Simulation summary

crystal & symmetry & system & functional & remark & result & experiment \\
\hline
CuPt-type InGaP$_{2}$ & - & - & PW91 & - & harmonic mean of the directional hole effective masses 0.132 m0 & - \\
cubic tripotassium bismuthide & Fm$\bar{3}$m, no. 225 & - & LDA & doubtful & harmonic mean of the directional hole effective masses 0.222 m0 & - \\
rocksalt magnesium monosulfide & Fm$\bar{3}$m, no. 225 & - & PBEsol+D3(BJ) & - & harmonic mean of the directional hole effective masses 0.482 m0 & - \\
InAlO$_{3}$ & R3m, no. 160 & (0001)-plane biaxial strain: +2.4%, cell clamped out of plane & GGA-PBE & doubtful & harmonic mean of the directional hole effective masses 1.749 m0 & - \\
cubic zinc telluride & - & under uniaxial strain of +3% in the [111] direction & PBE+D3 & - & harmonic mean of the directional hole effective masses 0.185 m0; E(ε) − E(0) 5.945 meV atom⁻¹; uniaxial stress σ (positive in tension) 2.316 GPa & unstrained ZnTe (zinc blende, F-43m): hole mass 0.6 m_e (single value) \\
boron orthophosphate (BPO$_{4}$) & P1, no. 1 & - & GGA-PBEsol & doubtful & harmonic mean of the directional hole effective masses 4.710 m0 & - \\
wurtzite cadmium monosulfide & P6$_{3}$mc, no. 186 & - & GGA-PBEsol & - & harmonic mean of the directional hole effective masses 0.317 m0; Voigt–Reuss–Hill shear modulus 17.31 GPa; Young's modulus (Voigt–Reuss–Hill average) 47.49 GPa; elastic constant C$_{11}$ 86.07 GPa; elastic constant C$_{12}$ 52.78 GPa & hole mass 0.8 m_e (300 K), shear modulus 15 GPa (hexagonal, 293 K, polycrystal average from single-crystal data), Young's modulus 45 GPa, C11 90.7 GPa, C12 52.08 GPa (hexagonal, single crystal, 298 K) \\
InAlP$_{2}$ & P$\bar{4}$m2, no. 115 & - & GGA-PBE & - & harmonic mean of the directional hole effective masses 0.256 m0 & - \\
Ga3AlS6 & R3 & - & r²SCAN & - & harmonic mean of the directional hole effective masses 0.599 m0 & - \\
CaHf$_{2}$O$_{5}$ & Cmcm, no. 63 & - & GGA-PBE & doubtful & harmonic mean of the directional hole effective masses 1.697 m0 & - \\
HgCdSSe & P3m1, no. 156 & - & r2SCAN+D3(BJ) & - & harmonic mean of the directional hole effective masses 0.130 m0 & - \\
Tl2TeI6 & Fm-3m & - & r²SCAN & doubtful & harmonic mean of the directional hole effective masses 0.839 m0 & - \\
cubic barium dichloride & Fm$\bar{3}$m, no. 225 & under 2 GPa pressure & PBEsol+D3 & - & harmonic mean of the directional hole effective masses 1.008 m0 & - \\
MgZn$_{2}$O$_{3}$ & I$\bar{4}$m2, no. 119 & under uniaxial strain of +3% in the [001] direction & GGA-PBEsol & - & harmonic mean of the directional hole effective masses 0.682 m0; Voigt–Reuss–Hill shear modulus 40.84 GPa; Young's modulus (Voigt–Reuss–Hill average) 111.3 GPa; elastic constant C$_{11}$ 212.2 GPa; elastic constant C$_{12}$ 68.50 GPa & - \\
cubic BAs & F-43m & at 7.5 GPa & GFN1-xTB (tight binding) & - & harmonic mean of the directional hole effective masses 0.203 m0 & - \\
antifluorite dilithium sulfide & Fm$\bar{3}$m, no. 225 & -2.4% equibiaxial strain in (111) & AM05 & - & harmonic mean of the directional hole effective masses 0.708 m0; E(ε) − E(0) 5.399 meV atom⁻¹; mean in-plane stress (negative in compression) -2.487 GPa & - \\
GaAl3B2P6 & Cm & -3% biaxial strain in the (100) plane & GGA-PBE & - & harmonic mean of the directional hole effective masses 0.391 m0; E(ε) − E(0) 19.61 meV atom⁻¹; mean in-plane stress (negative in compression) -6.179 GPa & - \\
InSc$_{3}$N$_{4}$ & Pmm2, no. 25 & +1% equibiaxial strain in (001) & r²SCAN & doubtful & harmonic mean of the directional hole effective masses 0.726 m0 & - \\
rock-salt CaS & Fm-3m & +2.4% uniaxial strain along [001], other dimensions held & GGA-PBEsol & - & harmonic mean of the directional hole effective masses 0.481 m0; E(ε) − E(0) 5.007 meV atom⁻¹; uniaxial stress σ (positive in tension) 2.865 GPa & - \\
ZnCr2O4 & I41/amd & - & LDA & - & harmonic mean of the directional hole effective masses 2.241 m0; largest local spin magnetic moment μ$_{spin}$ 2.561 μ_B & - \\
InGaAlP$_{3}$ & P3m1, no. 156 & - & LDA & - & harmonic mean of the directional hole effective masses 0.233 m0 & - \\
Cd$_{3}$S$_{2}$Se & I$\bar{4}$m2, no. 119 & - & PBEsol+D3 & - & harmonic mean of the directional hole effective masses 0.256 m0 & - \\
ScInN$_{2}$ & P4/mmm, no. 123 & - & GGA-PBEsol & doubtful & harmonic mean of the directional hole effective masses 0.532 m0 & - \\
β-cristobalite silicon(IV) oxide & I$\bar{4}$2d, no. 122 & - & GLLB-SC & - & harmonic mean of the directional hole effective masses 3.350 m0 & - \\